compound  symmetry  system  expt.  functional  remark  result
Ba₂Cu₃ZnF₁₄ (barium copper zinc fluoride)  #15  -  -  r2SCAN meta-GGA  -  m_e* 19.00 m_0
BaCrSeO₆  #5  -  -  r2SCAN meta-GGA  -  E_hull 149 meV/atom; cohesion energy 4.62 eV/atom; density 4.89 g/cm^3
intermetallic NbRu₄Ga₃  #229  (321) facet  -  r2SCAN meta-GGA  -  γ_surf 2.39 J m-2
Hf₃Ti₃GaSb₂ (hafnium titanium gallium antimonide)  #189  -  -  r2SCAN meta-GGA  -  interband part of Im ε(ω) at a photon energy of 0.5 eV 44; interband part of Im ε(ω) at a photon energy of 0.75 eV 47; interband part of Im ε(ω) at a photon energy of 1 eV 41; interband part of Im ε(ω) at a photon energy of 1.25 eV 31; interband part of Im ε(ω) at a photon energy of 1.5 eV 32; interband part of Im ε(ω) at a photon energy of 2 eV 19
K2ZnPo2  Ibam  -  -  r²SCAN+rVV10  -  E_hull 0.0 meV/atom; cohesion energy 2.53 eV/atom; density 5.02 g/cm^3; formation enthalpy with spin-orbit coupling -0.767 eV/atom
ordered Sn₀.₄Ge₀.₂Si₀.₄  #12  Ga atom occupying a Ge lattice site, 1 in 6  -  SOGGA11  doubtful: it includes the strain energy of another functional's geometry  substitution energy 0.09 eV
Rb2Si2Se5  C2/c  -2.4% biaxial strain in the (001) plane  -  GW (G0W0 from PBEsol)  -  theoretical minimum vertical band gap 3.840 eV
Ni₈BAs₂  #12  -  -  r2SCAN meta-GGA  -  cell volume per atom 10.8 A^3/atom
Bi(0001) on top of ZrO₂(110) (polar orthorhombic hafnia type)  -  -  -  r²SCAN+rVV10  this method failed a lab check: a work of adhesion's change between two substrates  interface separation energy 0.53 J m-2; metal–substrate work of adhesion W_a (not exceeding 2σ_metal) 0.53 J m-2; θ_c 46 °
Li₄Mn₂(PO₄)₃  #2  -  -  r²SCAN+U  -  density 2.95 g/cm^3; formation energy ΔE_cp relative to the most competing phases 37 meV/atom
Ti3B3N  Cmcm  (001) surface, 6.0 Å film  -  HISS  -  theoretical energy gap 0.00 eV
ZnIn₄P₄S  #160  In 3d core level, reference: indium, in space group 139  -  r2SCAN meta-GGA  -  binding energy relative to the valence band maximum 443.98 eV; core-level binding energy shift 0.08 eV; initial-state BE shift -0.59 eV; core-hole screening contribution to the binding energy shift 0.67 eV
intermetallic ScFeRh₂  #225  -  -  r2SCAN meta-GGA  -  bare plasma frequency ω_pl 3.99 eV; Fermi velocity v_F (rms) 4.58 ×10⁵ m/s; product of electrical resistivity ρ and carrier mean free path λ 17.2 ×10⁻¹⁶ Ω m²; transport spin polarization P_t 41 %
Si₁₀C₈₅H₅ glass (ρ = 2.803 g/cm³)  -  -  -  r²SCAN+rVV10  a learned potential made the glass; this method failed its lab check; its conductivities tend to be low  thermal conductivity (Allen-Feldman, 300 K) 1.53 W/(m K); thermal diffusivity D at T = 300 K 0.755 mm²/s
R-Nb2O5  C2/m  -  Nb2O5 (α): electron mass 4 m_e (oxygen-deficient, n-type, Seebeck effect)  AM05  -  m_e* 0.60 m_0
Sr₂Ca(PO₄)₂  #166  -  -  HSE06 hybrid DFT  -  theoretical minimum direct band gap 7.57 eV; bandgap calculated with spin–orbit coupling (SOC) 7.40 eV
intermetallic Mo₃Ir  #223  +1% uniaxial strain along [111]  -  HSE06 hybrid DFT  without LO-TO splitting  highest optical phonon frequency at Γ 214 cm^-1
MoNb₂TaC₄ (molybdenum niobium tantalum carbide)  #47  -  -  PET-MAD-S 1.6 (machine-learned potential)  without LO-TO splitting  highest optical phonon frequency at Γ 624 cm^-1
Ca₄FeNi₂C₅ (calcium iron nickel carbide)  #12  -  -  r²SCAN+rVV10  -  K_0 84 GPa
Mg₂MnTiN₄ (magnesium manganese titanium nitride)  #10  -  -  r2SCAN meta-GGA  -  m_e* 0.69 m_0
CaMg₂SbAs  #156  holes  -  HSE06 + spin-orbit coupling  -  peak relaxation-time-normalized power factor at 300 K with S at least 100 μV K⁻¹ in absolute value 4.6 ×10¹⁰ W/(m K² s)
Ba3NdRu2O9  P63/mmc  -  -  r2SCAN meta-GGA  has imaginary modes  largest imaginary phonon frequency -40 cm^-1; ω_max 793 cm^-1
intermetallic Au₂Cd  #71  -  -  DFT (PBEsol)  -  DOS near E_F (about ±0.2 eV) 0.295 states/eV per atom; ⟨v_F⟩ 12.81 10⁵ m/s; arithmetic mean of the Voigt and Reuss shear moduli 24.13 GPa; VRH Young's modulus 68.34 GPa; Poisson's ratio ν_H in the Hill approximation 0.416; isotropic aggregate V_P 3.263 km/s
intermetallic PdIn  #12  -  PdIn (Pm-3m): formation enthalpy -122.8 kJ/mol (powder, 320 K, liquid-tin solution calorimetry)  HSE06 hybrid DFT  doubtful: it includes the strain energy of another functional's geometry  ΔE_f -0.69 eV/atom